compound  symmetry  system  theory  remark  result  experiment
tetragonal Cs₂Ba(O₂)₂  I-42d  -  r²SCAN  -  bulk over shear modulus 2.25; longitudinal sound speed 3.14 km/s; transverse sound speed 1.66 km/s; mean sound speed 1.85 km/s; Debye temperature 194 K; minimum lattice thermal conductivity 0.45 W/(m K)  -
C28H28Cl6Fe2N4O2S2  P-1  -  r2SCAN+rVV10  -  electron density of states mass 9.8 m_e; effective density of conduction states at 300 K 7.7e+20 per cm³; distance to the next conduction band 0.03 eV; hole density of states mass 32 m_e; effective density of valence states at 300 K 4.5e+21 per cm³; distance to the next valence band 0.00 eV  -
monoclinic Bi₄CoS₇  C2/m  -  r²SCAN  -  largest spin moment within a sphere 2.46 μB  -
tetragonal Nb₄W₅  I4/mmm  +1.2% uniaxial strain parallel to [110]  PET-OMAD-S (machine-learned potential)  -  volume 16.5 Å³ per atom  -
monoclinic BiTeO₄F  C2/m  -  r2SCAN shifted to the HSE06 gap  -  refractive index at 589 nm (at 21° from c) 1.98; refractive index at 589 nm (along b) 2.02; refractive index at 589 nm (at 37° from a) 2.03  -
tantalum disulfide (0001) (P6₃/mmc)/scandium fluoride (100) (Pm-3m) junction, fit 2  -  -  r2SCAN+rVV10  -  shortest distance across 2.88 Å; interface dipole -0.0203 eV  -
interface between Hf₀.₆Al₀.₄O₁.₈ and single-layer molybdenum ditelluride  -  -  dielectric-dependent PBE0  a learned potential made the glass; this method failed its lab check  calculated insulator gap 6.584 eV  -
hexagonal Zr₅Bi  P-62m  -  r²SCAN  -  absorption of a small sphere in water (400 to 700 nm) 12 μm²/μm³; absorption of a small sphere in water (700 to 1350 nm) 3.8 μm²/μm³  -
monoclinic Ca₄GeBr₄  C2/m  -  r2SCAN+rVV10  -  field gradient Vzz (Ge) 2.04 ×10²¹ V/m²; field gradient's asymmetry (Ge) 0.71; quadrupole coupling size (Ge) 9.66 MHz; highest NQR line (Ge) 1.54 MHz  -
triclinic C₆H₁₀CuN₈O₆  P-1  -  HSE  -  calculated band gap 4.09 eV  -
monoclinic Ba₂CaAl₂As₄  C2/m  V_As, Wyckoff 4i, x = 0.47, y = 0, z = 0.25, growth conditions giving the defect its lowest formation energy  r2SCAN+rVV10 with HSE06 band edges  further charges may be stable  formation energy with Fermi level in mid gap 0.57 eV  -
tetragonal CsLaSe₄  P4/nbm  -  r2SCAN+SOC  -  valence spin splitting 0.00 meV; valence spin splitting coefficient α 0.00 eV Å; conduction spin splitting 0.00 meV; conduction spin splitting coefficient α 0.00 eV Å  -
orthorhombic YNiB₂  Amm2  -  r2SCAN+rVV10  -  calculated band gap 0.00 eV  -
tetragonal Ca₃YAg₄  P4/mmm  -  r²SCAN  -  absorption of a small sphere in water (400 to 700 nm) 44 μm²/μm³; absorption of a small sphere in water (700 to 1350 nm) 7.5 μm²/μm³  -
Ba2TaO4  I4/mmm  -  r²SCAN  -  calculated band gap 0.00 eV  -
rhombohedral BaSnF₆  R-3  temp. 300 K  r²SCAN  -  lattice thermal conductivity 2.0 W/(m K); isotopically pure lattice thermal conductivity 2.0 W/(m K); lattice thermal conductivity in 100 nm grains 1.8 W/(m K); lattice thermal diffusivity 0.81 mm²/s; isochoric heat capacity 2.42 MJ/(m³ K); heat capacity weighted anharmonic linewidth percent of frequency 3.8  -
tetragonal BaPrMn₂O₅  P4/mmm  -  r2SCAN+U  -  interband ε2 (3 eV) 0.93; interband ε2 (5 eV) 1.3  -
Sc4ZrAg  P4/mmm  +2.4% biaxial strain in the (001) plane  GGA-PBEsol  -  density of states within about 0.2 eV of the Fermi level 1.501 states/eV per atom; energy relative to the unstrained cell 5.536 meV/atom; mean in-plane stress, positive in tension 1.732 GPa  -
orthorhombic Sc₃PtN  Pnma  -  r²SCAN  -  mean interband ε2 from 800 to 2500 nm 23  -
tetragonal MgNi₇P₂  I4/mmm  -  r²SCAN  -  mean Bader charge (Mg) 1.59 e; mean Bader charge (Ni) -0.13 e; mean Bader charge (P) -0.35 e  -
Tb5CoSb2  Pnma  -  r2SCAN+rVV10  4f levels left out  calculated band gap 0.00 eV  -
orthorhombic V₄CAs₂  Pbam  -  r²SCAN  -  elastic constant (C44) 94.5 GPa; elastic constant (C55) 139 GPa; elastic constant (C66) 125 GPa  -
trigonal CoInTeO₆  P312  temp. 600 K  r2SCAN+U  -  frequency below which heat is carried in 100 nm grains (50%) 100 cm-1; frequency below which heat is carried in 100 nm grains (90%) 263 cm-1  -
orthorhombic LaNiSn₃  Cmmm  -  r²SCAN  -  nearest neighbours (Ni–Sn) 2.49 Å; nearest neighbours (La–Sn) 3.37 Å  -
triclinic Na₃B₇O₁₂  P-1  -  r²SCAN  -  volume 10.6 Å³ per atom  volume = 10.55 Å³/atom (diffraction)
monoclinic InMoO₄F  C2/m  under 6 GPa pressure  r²SCAN  -  lowest optical phonon at the zone centre (negative if imaginary) -45.42 cm⁻¹; mean electronic relative permittivity 3.372; long-wavelength refractive index (mean over directions) 1.836  -
monoclinic NbPt₈Zn₂  C2/m  -  r²SCAN  -  interband ε2 (0.5 eV) 99; interband ε2 (0.75 eV) 63; interband ε2 (1 eV) 48; interband ε2 (1.25 eV) 40; interband ε2 (1.5 eV) 33; interband ε2 (2 eV) 32  -
α-MoSi2  I4/mmm  elements: metals  r²SCAN  -  energy of the cheapest swap of two unlike atoms 6.02 eV  -
α-BaZn₂As₂  Pnma  temp. 300 K  r²SCAN  -  frequency below which heat is carried in 100 nm grains (50%) 51 cm-1; frequency below which heat is carried in 100 nm grains (90%) 122 cm-1  -
CaCu2O3  Pmmn  (100) surface, 4.1 Å film  HSE  -  calculated smallest direct gap 1.120 eV  -
orthorhombic VWAl  Cmcm  -  GGA-PBEsol  -  volume 14.3 Å³ per atom  -
orthorhombic BaLaCuS₃  Pnma  -  r²SCAN  -  nearest neighbours (Cu–S) 2.32 Å; nearest neighbours (La–S) 2.92 Å; nearest neighbours (Ba–S) 3.15 Å  -